Ir3NiLa4 (Pmm2, #25) by r2SCAN => convex hull distance ΔE_hull 28 meV atom⁻¹, cohesive energy (E_coh) 5.88 eV atom⁻¹, total DOS at the Fermi energy 0.44 per eV per atom, Sommerfeld constant without mass enhancement 8.32 mJ/(mol K²), density 10.38 g/cm3, ΔEf with SOC -0.632 eV atom⁻¹
InTiHf2N (P4/mmm, #123) by r2SCAN => convex hull distance ΔE_hull 75 meV atom⁻¹, cohesive energy (E_coh) 5.82 eV atom⁻¹, total DOS at the Fermi energy 0.32 per eV per atom, Sommerfeld constant without mass enhancement 3.75 mJ/(mol K²), density 10.63 g/cm3, ΔEf with SOC -0.903 eV atom⁻¹
Fe5Si2B (I4/mcm, #140) by PBEsol+DMFT at 600 K with a fixed double counting => spectral weight on magnetic ions normalised to the total at the poorer edge of the DMFT energy gap, assigned 0 if there is no gap or a broad band sets it 0.00 %, electronic heat capacity coefficient by DMFT 69.6 mJ/(mol K²)
Al5Ni (I4/mcm, #140) by r2SCAN+DMFT at 600 K with a fixed double counting => spectral weight on magnetic ions normalised to the total at the poorer edge of the DMFT energy gap, assigned 0 if there is no gap or a broad band sets it 0.00 %, electronic heat capacity coefficient by DMFT 2.652 mJ/(mol K²)
Bi5Sn2Ba4 (P2/m, #10) by r2SCAN+rVV10 => convex hull distance ΔE_hull 38 meV atom⁻¹, cohesive energy (E_coh) 3.41 eV atom⁻¹, total DOS at the Fermi energy 0.46 per eV per atom, Sommerfeld constant without mass enhancement 11.9 mJ/(mol K²), density 7.37 g/cm3, ΔEf with SOC -0.831 eV atom⁻¹
Ni2SSe2 (R-3m), at 3 GPa by PBEsol+DMFT => coefficient of the T-linear term in the electronic heat capacity 8.415 mJ/(mol K²)
MgY2La (Immm, #71) by r2SCAN => convex hull distance ΔE_hull 47 meV atom⁻¹, cohesive energy (E_coh) 3.49 eV atom⁻¹, total DOS at the Fermi energy 1.29 per eV per atom, Sommerfeld constant without mass enhancement 12.20 mJ/(mol K²), density 4.40 g/cm3
In6AgRhBa2 (P-3m1, #164) by r2SCAN => convex hull distance ΔE_hull 120 meV atom⁻¹, cohesive energy (E_coh) 3.09 eV atom⁻¹, total DOS at the Fermi energy 0.56 per eV per atom, Sommerfeld constant without mass enhancement 13.1 mJ/(mol K²), density 7.13 g/cm3
Y2SiO7C (P-1, #2) by r2SCAN => volume V at T = 300 K 11.54 Å³/atom, density at 300 K 4.32 g/cm3, static bulk modulus 138 GPa, incompressibility at 0 K 135 GPa, incompressibility at 300 K 133 GPa, Cp(300 K) 182 J/(mol K); vs experiment: volume = 11.28 Å³/atom (diffraction), density = 4.47 g/cm³ (iimoriite)
CrNi3 (I4/mmm) by PBEsol+DMFT => coefficient of the T-linear term in the electronic heat capacity 28.712 mJ/(mol K²)
AlZr5 (Cm, #8) by r2SCAN => convex hull distance ΔE_hull 86 meV atom⁻¹, cohesive energy (E_coh) 5.46 eV atom⁻¹, total DOS at the Fermi energy 0.83 per eV per atom, Sommerfeld constant without mass enhancement 11.76 mJ/(mol K²), density 6.04 g/cm3
Na2PbBiCl8 (P2/m) by r2SCAN+rVV10 => convex hull distance ΔE_hull 66 meV atom⁻¹, cohesive energy (E_coh) 2.98 eV atom⁻¹, total DOS at the Fermi energy 0.25 per eV per atom, Sommerfeld constant without mass enhancement 7.1 mJ/(mol K²), density 3.74 g/cm3, ΔEf with SOC -1.383 eV atom⁻¹
HfO2 (P4_2/nmc, #137) by PET-OMAD-S (machine-learned potential) => average linear CTE at 300 K 13.32 ×10⁻⁶ K⁻¹, average Grüneisen parameter at 300 K 2.405, isobaric heat capacity Cp at T = 300 K 59.13 J/(mol K), third-law entropy at 298.15 K 63.87 J/(mol K); vs experiment: HfO2 (P21/c): heat capacity = 60.3 J/(mol K) (298.15 K, evaluated compilation); HfO2 (monoclinic, P21/c): linear thermal expansion coefficient = 5.6 10⁻⁶/K, standard entropy = 59.4 J/(mol K) (298 K)
PtCaP (Pmc2_1, #26) by r2SCAN => convex hull distance ΔE_hull 0.0 meV atom⁻¹, cohesive energy (E_coh) 5.01 eV atom⁻¹, total DOS at the Fermi energy 0.05 per eV per atom, Sommerfeld constant without mass enhancement 0.36 mJ/(mol K²), density 7.47 g/cm3, ΔEf with SOC -1.272 eV atom⁻¹
Ta4HfIn4Ba7O24 (R3m, #160) by r2SCAN, harmonic, at constant volume => harmonic phonon specific heat Cph at 298 K using the r2SCAN functional 824 J/(mol K)
Bi5La3O12 (I-43m, #217) by r2SCAN => vibrational entropy at 50 K 66 J/(mol K), vibrational entropy at 100 K 186 J/(mol K), vibrational entropy at 200 K 392 J/(mol K), vibrational entropy at 298 K 548 J/(mol K), vibrational entropy at 600 K 866 J/(mol K), vibrational entropy at 1000 K 1112 J/(mol K)
ordered CaPd2Sn0.5Si1.5 (P-4m2, #115) by r2SCAN => convex hull distance ΔE_hull 60 meV atom⁻¹, cohesive energy (E_coh) 4.51 eV atom⁻¹, total DOS at the Fermi energy 0.42 per eV per atom, Sommerfeld constant without mass enhancement 4.90 mJ/(mol K²), density 6.34 g/cm3, ΔEf with SOC -0.728 eV atom⁻¹
Ti7KC26S14 (P3, #143) by r2SCAN+rVV10, harmonic, at constant volume => harmonic phonon specific heat Cph at 298 K using the r2SCAN functional 706 J/(mol K)
ScMo2Al3In (Fmm2) by PBEsol+DMFT => coefficient of the T-linear term in the electronic heat capacity 9.023 mJ/(mol K²)
Ba2Ca2BiSbO (I4mm) by r2SCAN+rVV10 => vibrational entropy at 50 K 42.7 J/(mol K), vibrational entropy at 100 K 113.4 J/(mol K), vibrational entropy at 200 K 214.2 J/(mol K), vibrational entropy at 298 K 279.3 J/(mol K), vibrational entropy at 600 K 398.3 J/(mol K), vibrational entropy at 1000 K 487.2 J/(mol K)
SrGe2P2 (R-3m, #166) by r2SCAN+rVV10 => convex hull distance ΔE_hull 123 meV atom⁻¹, cohesive energy (E_coh) 3.91 eV atom⁻¹, total DOS at the Fermi energy 0.03 per eV per atom, Sommerfeld constant without mass enhancement 0.35 mJ/(mol K²), density 4.48 g/cm3
MgMoSe4 (C2/c) by PBEsol+DMFT => coefficient of the T-linear term in the electronic heat capacity 1.362 mJ/(mol K²)
AlNaSe2 (I4/mcm, #140), element: Na by r2SCAN, harmonic => upper bound over lower bound of the lowest forbidden phonon frequency range (DFT-r2SCAN, 1 if there is none) 1.37, zero-point energy EZP from r2SCAN phonons 31.8 meV atom⁻¹, vib. entropy (298 K, r2SCAN) 144.4 J/(mol K), mean vibration frequency of sodium atoms with the r²SCAN meta-GGA 102 cm-1, r²SCAN average force constant of sodium 16 N/m, one-dimensional root-mean-square displacement of sodium at 0 K from r2SCAN 0.0916 angstrom
Mo3Ti5 (P4/mmm, #123) by PBEsol+DMFT => coefficient of the T-linear term in the electronic heat capacity 35.696 mJ/(mol K²)
BaPr3Cu4 (R-3m), element: Ba by a learned potential, harmonic, at constant volume, without any electrons' part, on a structure that the potential relaxed and DFT didn't => harmonic heat capacity at 298 K by a learned potential 194.4 J/(mol K)
InV2N (R3m, #160) by PBEsol+DMFT => coefficient of the T-linear term in the electronic heat capacity 10.324 mJ/(mol K²)
CrGaSe3 (Pnma, #62) by r2SCAN => vibrational entropy at 50 K 18.5 J/(mol K), vibrational entropy at 100 K 56.5 J/(mol K), vibrational entropy at 200 K 122.0 J/(mol K), vibrational entropy at 298 K 167.0 J/(mol K), vibrational entropy at 600 K 251.0 J/(mol K), vibrational entropy at 1000 K 314.0 J/(mol K)
Zr3RuCu2 (P4/mmm) by r2SCAN => convex hull distance ΔE_hull 47 meV atom⁻¹, cohesive energy (E_coh) 5.50 eV atom⁻¹, total DOS at the Fermi energy 0.61 per eV per atom, Sommerfeld constant without mass enhancement 8.58 mJ/(mol K²), density 8.01 g/cm3
Sc3CoZn2 (P4/mmm) by r2SCAN => convex hull distance ΔE_hull 2 meV atom⁻¹, cohesive energy (E_coh) 3.68 eV atom⁻¹, total DOS at the Fermi energy 0.56 per eV per atom, Sommerfeld constant without mass enhancement 7.98 mJ/(mol K²), density 5.12 g/cm3
NiPtCo6 (C2/m, #12), -1.2% uniaxial strain along [100] by PBEsol+DMFT => coefficient of the T-linear term in the electronic heat capacity 122.16 mJ/(mol K²)
AgCrP2S6 (P2/c) by r2SCAN+rVV10 => isochoric molar heat capacity at 50 K 53 J/(mol K), isochoric molar heat capacity at 100 K 114 J/(mol K), isochoric molar heat capacity at 200 K 183 J/(mol K), isochoric molar heat capacity at 298 K 212 J/(mol K), isochoric molar heat capacity at 600 K 238 J/(mol K), isochoric molar heat capacity at 1000 K 245 J/(mol K)
Ag2Pt3 (Cm, #8) by r2SCAN => convex hull distance ΔE_hull 46 meV atom⁻¹, cohesive energy (E_coh) 4.58 eV atom⁻¹, total DOS at the Fermi energy 0.85 per eV per atom, Sommerfeld constant without mass enhancement 10.00 mJ/(mol K²), density 16.74 g/cm3, ΔEf with SOC -0.009 eV atom⁻¹